Simulation summary

| formula | space group | case | functional | remark | result | experiment |
|---|---|---|---|---|---|---|
| brucite MgH<sub>2</sub>O<sub>2</sub> | #164 | - | MACE-MPA-0+D3(BJ) (machine-learned potential) | - | volume 8.0 Å³ per atom | volume 8.15 Å³/atom (diffraction) |
| CoMnO<sub>4</sub> | #113 | - | r2SCAN | - | formation energy -1.54 eV per atom | - |
| defect chalcopyrite ZnGa2Te4 | I-4 | - | PBE+D4 | - | electron effective mass 0.20 electron masses | - |
| wurtzite InN | P63mc | +1% uniaxial strain along [0001] | PBEsol | - | bulk modulus 132 GPa | unstrained InN (wurtzite, P63mc): bulk modulus 144 GPa (X-ray diffraction) |
| beta-Sn | I41/amd | - | PBEsol+SOC | - | density of states within about 0.2 eV of the Fermi level 0.461 states/eV per atom; mean Fermi velocity 12.78 10⁵ m/s | - |
| Ga<sub>5</sub>AlP<sub>6</sub> | #8 | - | PBEsol | - | lattice constant a 6.665 Å; lattice constant b 11.54 Å; lattice constant c 6.665 Å; density 3.856 g/cm³; mean distance to the nearest neighbour 2.355 Å; β of the conventional cell 109.5 ° | - |
| GaAl<sub>2</sub>AsN<sub>4</sub> | #121 | - | r2SCAN | - | density of states within about 0.2 eV of the Fermi level 0.072 states/eV per atom | - |
| CdCl<sub>2</sub> | #166 | +1.2% isotropic strain within the (0001) plane | PBE+D3(BJ) | - | lattice constant a 3.894 Å; lattice constant c 17.23 Å; density 4.035 g/cm³; mean distance to the nearest neighbour 2.657 Å; shortest distance from Cd to its first shell of neighbours 2.657 Å; longest distance from Cd to its first shell of neighbours 2.657 Å | unstrained CdCl2 (R-3m): a = 3.846, c = 17.479 Å, density 4.05 g/cm³ (given as relative density) |
| cubic perovskite LiSrH<sub>3</sub> | - | - | G0W0 from r²SCAN (with r²SCAN's spin-orbit coupling added) | - | calculated least direct gap by G0W0 with spin-orbit coupling 5.13 eV; calculated excess of the least direct gap over the band gap by G0W0 with spin-orbit coupling 1.19 eV | - |
| Ca2VN3 | C2/c | temperature: 300, grain: 20 | r2SCAN | - | lattice thermal conductivity in its best direction at 300 K by the Boltzmann equation in r2SCAN 3.64 W/(m K); mean lattice thermal conductivity with one isotope of each element at 300 K by the Boltzmann equation in r2SCAN 3.49 W/(m K); share of the heat-carrying phonons' scattering that is by four-phonon collisions at 300 K by the Boltzmann equation in r2SCAN 6 %; free path beyond which half of the heat is carried at 300 K by the Boltzmann equation in r2SCAN 14.8 nm | - |
| Th<sub>3</sub>Pd<sub>3</sub>Sn<sub>2</sub>Ge | #186 | - | r2SCAN | - | density 10.38 g/cm³; energy above competing phases 57 meV/atom; cohesive energy 5.41 eV/atom; states at Fermi level 0.14 per eV per atom | - |
| half-Heusler TiCoSb | - | - | LDA | doubtful | hole mass (harmonic mean over directions) 0.781 m_e | hole mass 1.9 m_e (half-Heusler C1b, single crystal, heavy holes, ARPES) |
| ZnTe with 10% CdTe, doped with 10^17.9 cm⁻³ P, grown at 950 °C with anion share 0.48 and 10^−1 bar of hydrogen, annealed at 400 °C | - | - | HSE (33% exchange) defect energies with mass action | in holes, at the solubility limit | log10 of the doping limit per cm³ 19.13 | - |
| Cu<sub>2</sub>O with 10^17.7 nitrogen dopant atoms per cubic centimetre, synthesized at 625 °C with the anion share set to 1 | - | - | VASP (PBEsol) | - | log10 of the holes per cm³ 20.31 | - |
| Ba<sub>2</sub>SrSn<sub>3</sub>O<sub>9</sub> | #6 | at the lattice parameters of Ba<sub>2</sub>SrTi<sub>3</sub>O<sub>9</sub> | HSEsol | - | calculated smallest direct gap 3.917 eV | - |
| scheelite-type BaMoO<sub>4</sub> | - | - | revTPSS | doubtful: it includes the strain energy of another functional's geometry | formation energy -2.50 eV per atom | formation enthalpy -373.8 kcal/mol, or -2.702 eV/atom (298 K) |
| L12 LaSn<sub>3</sub> | #221 | As<sub>Sn</sub>, site fraction 1/24 | AM05 | - | substitution energy -0.01 eV | - |
| α-Mg | - | under biaxial strain of +1.5% in the (0001) plane, other dimensions fixed | r2SCAN | - | phonon-limited resistivity at 300 K 4.4 μΩ cm | unstrained Mg (hcp, P63/mmc): resistivity 4.45 μΩ cm (polycrystal, 293 K) |
| LaRu<sub>2</sub>C<sub>2</sub> | #139 | - | r2SCAN | - | formation energy -0.07 eV per atom | - |
| CsLuSnS4 | P21/m | - | r²SCAN+rVV10 | - | shear modulus 18 GPa; Young's modulus 45 GPa | - |
| PdPtTe<sub>2</sub>Se<sub>2</sub> | #156 | - | PBEsol | - | lattice constant a 3.909 Å; lattice constant c 9.800 Å | - |
| MgPt<sub>6</sub>Cd (110) surface | #225 | - | PBE | - | surface energy 1.44 J/m² | - |
| CsMnFeS<sub>3</sub> | #20 | - | r2SCAN | - | volume 26.9 Å³ per atom | - |
| Sb2SSeTe | - | sheet, bilayer, parallel stacking, Te over Se | PBE+D3(BJ) | - | binding energy of the two layers 0.407 J/m² | - |